Q: What does r2SCAN give for MgZr2 [I4/mmm, no. 139]?
A: The V/N is 23.2 Å^3/atom.

Task: estimate the PBEsol result for Y5Sc3As2P6 [R-3m, no. 166].
Answer: V/N 21.0 Å^3/atom

Task: estimate the PET-OMAD-S (machine-learned potential) result for Ag2O [Imma, no. 74].
Answer: V/N 15.8 Å^3/atom
In experiments on Ag2O (Pn-3m), the volume is 17.50 Å³/atom (diffraction).

Q: What does r2SCAN give for InGa2BAsP3 [Cm, no. 8]?
A: The V/N is 19.8 Å^3/atom.

Q: What does PET-MAD-S 1.6 (machine-learned potential) give for Sc2Au2Cd3 [R-3m] (-2.4% biaxial strain in the (0001) plane)?
A: The V/N is 20.0 Å^3/atom.

Task: estimate the WC result for PbSn [Pmma].
Answer: V/N 38.6 Å^3/atom

Q: What does r²SCAN+U give for ScMo2O6 [P21, no. 4]?
A: The V/N is 11.6 Å^3/atom.

Q: What does HSE06 give for Cs2SeI4 [I4/mmm, no. 139] (-2.4% biaxial strain in the (001) plane)?
A: The V/N is 52.5 Å^3/atom.

Q: What does PET-OMat-S (machine-learned potential) give for BaCu4P2 [R-3m, no. 166] (-2% biaxial strain in the (0001) plane)?
A: The V/N is 16.4 Å^3/atom.

Q: What does r2SCAN give for CaLaGa [P63/mmc, no. 194]?
A: The V/N is 28.8 Å^3/atom.

Task: estimate the r2SCAN result for MoRh5Ga4 [P4/mmm, no. 123].
Answer: V/N 13.7 Å^3/atom

Task: estimate the r2SCAN result for ScAl2Si2 [P-3m1, no. 164].
Answer: V/N 18.4 Å^3/atom

Q: What does HSE06 give for Cu2InGaO4 [R-3m] (2 + 2 superlattice)?
A: The V/N is 12.3 Å^3/atom.

Task: estimate the r²SCAN+rVV10 result for CsNaIrCl6 [P312, no. 149].
Answer: V/N 32.2 Å^3/atom

Task: estimate the Stillinger-Weber (force field) result for ordered Hg0.25Zn0.75S0.875Se0.125 [P3m1, no. 156].
Answer: V/N 21.4 Å^3/atom

Task: estimate the r²SCAN+D3(BJ) result for O [C2/m, no. 12] (at 3 GPa).
Answer: V/N 10.1 Å^3/atom